Within r2SCAN, BeZnS$_2$ in Pmc2$_1$ (remark: signs depend on the cell's orientation) is found to have a piezoelectric charge coefficient d15 of -0.6 pC/N, a piezoelectric charge coefficient d24 of -0.9 pC/N, a piezoelectric charge coefficient d31 of -0.3 pC/N, a piezoelectric charge coefficient d32 of -0.3 pC/N and a piezoelectric charge coefficient d33 of 0.1 pC/N.
Within r2SCAN, Li2Cu2TiS4 in I-42m is found to have an electron effective mass m* of 2.60 m_e.
Within r2SCAN, CrMn2Ru5 in Cm is found to have a g(E$_F$) of 0.90 per eV per atom.
AuCu$_2$ in Pnma was studied in r2SCAN, where its unscreened plasma energy of the conduction electrons equals 7.80 eV, its minimum unscreened plasma energy over polarizations equals 7.23 eV, its localized surface plasmon resonance quality factor −ε$_1$/ε$_2$ at 633 nm equals 1.1, its percentage of solar radiation absorbed by an opaque slab equals 22 %, its visible light transmittance of a 10 nm film equals 39 % and its spectral width of the indefinite-permittivity range equals 0.00 eV.
Within r2SCAN, Be$_2$LaRbF$_8$ in R$\bar{3}$ is found to have a computed direct band gap of 6.08 eV.
Ti$_3$Ta$_5$ in Im$\bar{3}$m (in the unit cell of Ta$_5$W$_3$) was studied in PBEsol+DMFT, where its max. long-lived d moment (PM state) equals 0.263 μ_B, its maximum instantaneous local moment of a d shell equals 1.631 μ_B and its quasiparticle mass enhancement factor m*/m$_b$ equals 1.110.
Ta$_2$Eu$_2$O$_7$Cl$_2$ in C2/m was studied in r2SCAN, where its electron effective mass m* equals 21.00 m_e.
Within r²SCAN+rVV10, La2Ge2Bi in Cmmm is found to have an interband part of Im ε(ω) at a photon energy of 3 eV of 16 and an interband part of Im ε(ω) at a photon energy of 5 eV of 8.3.
GaIn$_2$LiF$_6$ in Fm$\bar{3}$m was studied in r²SCAN shifted to the HSE06 gap, where its refractive index in the long-wavelength limit equals 1.88, its high-frequency dielectric constant equals 3.54, its refractive index at 589 nm equals 1.95, its Abbe value equals 16, its photon energy at which the direct absorption coefficient reaches 1 μm⁻¹ equals 4.06 eV and its computed optical absorption onset relative to E$_g$ equals 0.26 eV.
Within LDA, ordered Mg$_{0.2}$Hg$_{0.2}$Zn$_{0.6}$S in R3m is found to have a volume of 21 Å^3/atom.
A germanium atom occupying an arsenic lattice site (Ge$_{\mathrm{As}}$) in As$_2$SeS$_2$ in P2$_1$/c (reduced coordinates (0.29, 0.67, 0.98), position 4e) was studied in DD-RSH-CAM, where its (0/+1) donor level above the valence band equals 0.55 eV, its donor ionization energy (0/+1) equals 1.40 eV, its acceptor ionization energy (-1/0) equals 0.92 eV and its (-1/0) acceptor level below the conduction band equals 1.04 eV.
an I4/mcm Mo$_5$Si$_3$ (110)/P$\bar{3}$m1 HfSe$_2$ (0001) Schottky contact was studied in r²SCAN+rVV10 with HSE06 band edges (remark: this method failed a lab check: a barrier's change between two metals on one substrate), where its barrier height Φ$_{Bn}$ equals 0.18 eV and its barrier height Φ$_{Bp}$ equals 0.82 eV.
An antimony atom occupying a tin lattice site (Sb$_{\mathrm{Sn}}$) in dolomite-type MgSnB$_2$O$_6$ (defect formation energy minimized over growth conditions) was studied in r²SCAN with HSE06 band edges, where its formation energy at the VBM for charge state +1 equals -3.07 eV and its formation energy at the VBM for charge state -1 equals 5.03 eV.
Within r2SCAN, AuTm$_2$ in Pnma is found to have an elastic stiffness constant C$_{11}$ of 97.1 GPa, an elastic stiffness constant C$_{12}$ of 50.3 GPa, an elastic stiffness constant C$_{13}$ of 60.7 GPa, an elastic stiffness constant C$_{22}$ of 123 GPa, an elastic stiffness constant C$_{23}$ of 57.8 GPa and an elastic stiffness constant C$_{33}$ of 128 GPa.
ordered NbSe$_{0.5}$S$_{1.5}$ in R$\bar{3}$m was studied in r²SCAN+rVV10, where its g(E$_F$) equals 0.57 per eV per atom.
Within r²SCAN+rVV10, ordered SbTe$_{0.5}$S$_{2.5}$ in Cmcm (remark: has imaginary modes; without LO-TO splitting) is found to have an ω$_{max}$(Γ) of 367 cm⁻¹.
InNb2F11 in Ibam was studied in r2SCAN, where its heat of formation equals -3.1 eV/atom.
Within r2SCAN, Fe$_{17}$Gd$_2$C$_3$ in R$\bar{3}$m is found to have a volume of 13 Å^3/atom.
Within r²SCAN+rVV10 with HSE06 band edges, an indium interstitial (In$_{\mathrm{i}}$) in InScSe$_2$ in R3m is found to have an acceptor ionization energy (-1/0) of 0.00 eV and a (-1/0) acceptor level below the conduction band of 0.39 eV.
Within r2SCAN, Al$_3$Cu$_2$Ca in P6/mmm is found to have a K$_0$ of 89 GPa.
Al$_2$TlNaCl$_8$ in R$\bar{3}$ was studied in r²SCAN+rVV10, where its ΔE$_{hull}$ equals 0.0 meV atom⁻¹, its cohesive energy per atom equals 3.64 eV/atom, its crystallographic density D$_x$ equals 3.02 g/cm^3 and its spin-orbit-corrected formation energy per atom equals -1.831 eV/atom.
Within r2SCAN, the Ta$_2$SrO$_6$ (010) surface in C2/m (terminated by Ta2SrO6 over Ta2SrO6) is found to have a displacement of surface strontium atoms away from the middle of the slab of -0.11 Å and a displacement of surface tantalum atoms away from the middle of the slab of -0.10 Å.
Measurements on SrN2 (I4/mmm) find a bulk modulus of 78 GPa (298 K, synchrotron powder XRD in a diamond-anvil cell). Within r2SCAN, SrN$_2$ in I4/mmm is found to have a frequency-pressure slope of the highest phonon mode of 4.0 cm-1/GPa, a mode Grüneisen parameter γ of the highest optical phonon of 0.19, a minimum mode Grüneisen parameter for frequencies at or above 50 cm-1 of 0.19 and a bulk modulus B of 72 GPa.
Within r2SCAN, DyZnAl in P63/mmc is found to have a dysprosium 5d occupation number per atom of 2.4, a DOS-weighted average of E − E$_F$ over occupied Dy 5d states of -1.95 eV, a zinc 3d occupation number per atom of 9.9, a DOS-weighted average of E − E$_F$ over occupied Zn 3d states of -7.31 eV, an aluminum 3p occupation number per atom of 2.8 and a DOS-weighted average of E − E$_F$ over occupied Al 3p states of -2.05 eV.